crystal; symmetry; system; experiment; functional; remark; result
Mg3HgS4; P-43m; (210) surface, ending in half a plane of Mg over S, from the bulk band edges; -; HSE06; -; surface electron affinity 3.83 eV
2H-AgFeO2; P63/mmc, hexagonal; -; -; r2SCAN+U and HSE06; -; "electronic part of the relative permittivity (εel) 6.12; ε0 − ε∞ 7.35; refractive index (RI) 2.47; birefringence 0.132; below-gap reflectance 0.180; electronic dipole polarizability 7.52 Å³ per formula unit"
tetragonal SrMoO4; -; on the r2SCAN structure; -; evGW0; -; calculated minimum direct band gap 6.58 eV
Ti2PdAgGa4; Amm2, orthorhombic; -; -; PBEsol; -; formation energy per atom -0.35 eV/atom
MgGeTeO6; P42nm, tetragonal; (110) facet; -; r2SCAN+rVV10; -; surface formation energy 1.51 J/m²
amorphous As41Ge24Te27Se8; -; -; -; r2SCAN+rVV10; a learned potential made the glass; "electronic dielectric constant 15.3; relative permittivity εr (static) 22.7"
AuAgCl6; P312, trigonal; +2.25% biaxial strain in the (0001) plane; -; HSE06; -; calculated electronic band gap 1.28 eV
LaIn2; Imma; -; -; r2SCAN; -; "La root mean square displacement (1D RMSD) at 0 K 0.038 Å; In root mean square displacement (1D RMSD) at 0 K 0.043 Å"
calcium ferrite-type SrIn2O4; -; (001) facet, top layer O, then O and Sr; -; r2SCAN; -; "filled surface-state position with respect to the VB maximum 0.49 eV; half the trace of the surface stress tensor (tensile positive) 0.5 N/m"
L12 Mn3Sb; Pm-3m; -; -; r2SCAN; -; "Raman scattering efficiency S of the strongest mode 0 ×10⁻⁹ per cm per sr; Raman efficiency (total) 0 ×10⁻⁹ per cm per sr"
Sr4BiO7; P21, monoclinic; -; -; r2SCAN and HSE06; signs depend on the cell's orientation; "e14 coefficient -0.10 C m⁻²; e16 coefficient 0.17 C m⁻²; e21 coefficient -0.24 C m⁻²; e22 coefficient -0.24 C m⁻²; e23 coefficient -0.09 C m⁻²; e25 coefficient 0.02 C m⁻²"
BaAu6Ge; R-3m, rhombohedral; -; -; r2SCAN; -; calculated band gap including spin-orbit coupling 0.00 eV
CoPt3Ni2Cu2Al8; I4mm, tetragonal; -; -; PBEsol; -; formation energy per atom -0.64 eV/atom
BaPdF5; C2/c; -; -; r2SCAN; elastically unstable; "elastic stiffness constant C11 57.9 GPa; elastic stiffness constant C12 16.1 GPa; elastic stiffness constant C13 40.3 GPa; elastic stiffness constant C22 79.0 GPa; elastic stiffness constant C23 26.5 GPa; elastic stiffness constant C33 100 GPa"
Li3NbO4; P2/c, monoclinic; -; -; PBEsol; without LO-TO splitting; top zone-centre optical mode 781 cm^-1
LiAgYCl5; C2/c, monoclinic; -; -; r2SCAN+rVV10; -; "E_hull 46 meV atom⁻¹; cohesive energy 3.97 eV/atom; mass density 3.18 g/cm3"
MgCdSn2As4; I-4, tetragonal; bands: hse06, direction: fastest, kelvin: 300, field: 100, length: 50, height: 0.42; -; ensemble Monte Carlo (on r2SCAN's valleys corrected by HSE06, with an input set by hand); with an input chosen by hand; "peak electron drift velocity 2.04 10⁷ cm/s; electric field to reach 90% of the maximum electron drift velocity 2.9 kV/cm; electric field at peak electron drift velocity 4.0 kV/cm; relative decrease in electron velocity between the peak-velocity field and twice that field 36 %; electron drift velocity at 100 kV/cm 0.53 10⁷ cm/s; average electron energy at 100 kV/cm 0.678 eV"
LaAu2ZnAl; I-4m2, tetragonal; (100) facet, 6.3 Å film; -; r2SCAN; -; surface formation energy 1.20 J/m²
K4ZnU3N8; R-3m; -; -; r2SCAN+SOC; -; r2SCAN band gap with spin-orbit coupling 0.99 eV
Ba2ThCd2Sb4; C2/m; -; -; r2SCAN+rVV10; -; "magnitude of the Th quadrupole coupling constant 1015 MHz; highest Th NQR frequency 302 MHz; Cd-site Vzz 3.97 ×10²¹ V/m²; electric field gradient asymmetry η at the cadmium nucleus 0.38"
nordenskiöldine (CaSn(BO3)2); -; F incorporated on the O sublattice; -; r2SCAN with HSE06 band edges; -; photoluminescence linewidth at 300 K for recombination of a valence-band hole with the defect in charge state -1 0.78 eV
skutterudite CoSb3; -; holes; -; HSE06+SOC; -; "maximum PF/τ at 300 K 15 ×10¹⁰ W/(m K² s); maximum PF/τ at 600 K 33 ×10¹⁰ W/(m K² s); maximum PF/τ at 900 K 45 ×10¹⁰ W/(m K² s)"
In2Te; P-3m1, trigonal; -; -; r2SCAN; -; "resistivity at 300 K with current parallel to a 36 uOhm cm; c-axis resistivity at 300 K 27 uOhm cm"
SrPd2SiAs; I4mm, tetragonal; -; -; r2SCAN; -; volume 19.0 A^3/atom
RbNbB2O6; Pmn21, orthorhombic; -; RbNbB2O6 (phase not stated): refractive index = 1.757 (at 589 nm, least principal value); r2SCAN shifted to the HSE06 gap; -; "long-wavelength refractive index 1.76; electronic part of the relative permittivity (εel) 3.10; index of refraction at 589 nm 1.79; zero-frequency electronic birefringence Δn(0) 0.027; birefringence Δn at 589 nm 0.031; Abbe no. 33"
GaGe2SbO8; Cmmm; temperature: 300; -; Boltzmann equation in PET-MAD, on a structure that the potential relaxed and DFT didn't; -; "average lattice thermal conductivity at 300 K from the Boltzmann transport equation with a machine-learned potential 29.00 W/mK; κL along the highest-κL direction (BTE, MLIP, 300 K) 35.43 W/mK; phonon thermal conductivity κph in the direction where it is lowest, from the Boltzmann equation with an ML potential at 300 K 23.57 W/mK; max/min LTC anisotropy at 300 K (MLIP-BTE) 1.50; directionally averaged lattice thermal conductivity κL of the isotopically pure crystal at 300 K from the phonon BTE with an ML potential 29.76 W/mK; MLIP-BTE average phonon linewidth normalized by frequency at 300 K 0.94 %"
Fr2K2OBr2; I4/mmm; -; -; PBEsol; -; volume 35.8 A^3/atom
Pm2Cl3; C2/m; -; -; r2SCAN+rVV10; -; nearest-neighbour bond length d(Pm–Cl) 2.77 Å
Rb7N12Cl; R-3, rhombohedral; -; -; r2SCAN; -; magnetic moment per atom 0.30 μ_B/atom
SrVO3; P63/mmc, hexagonal; double counting: following, bands: pbesol, kelvin: 600; -; PBEsol+DMFT at 600 K; -; magnetic-ion contribution to the states at the poorer edge of the DMFT gap (0 if there is no gap or a wide band sets it) 0.00 %
HgSe; Pnma, orthorhombic; -2.25% biaxial strain in the (100) plane; unstrained HgSe (F-43m): volume = 28.07 Å³/atom (diffraction); rVV10; -; volume 28.4 A^3/atom
Li2Fe(AsO4)(CO3); P21/m, monoclinic; -; -; r2SCAN+U; -; "C-site Vzz 3.19 ×10²¹ V/m²; electric field gradient asymmetry η at the carbon nucleus 0.27; As-site Vzz 2.63 ×10²¹ V/m²; electric field gradient asymmetry η at the arsenic nucleus 0.41; magnitude of the As quadrupole coupling constant 19.8 MHz; highest As NQR frequency 10.1 MHz"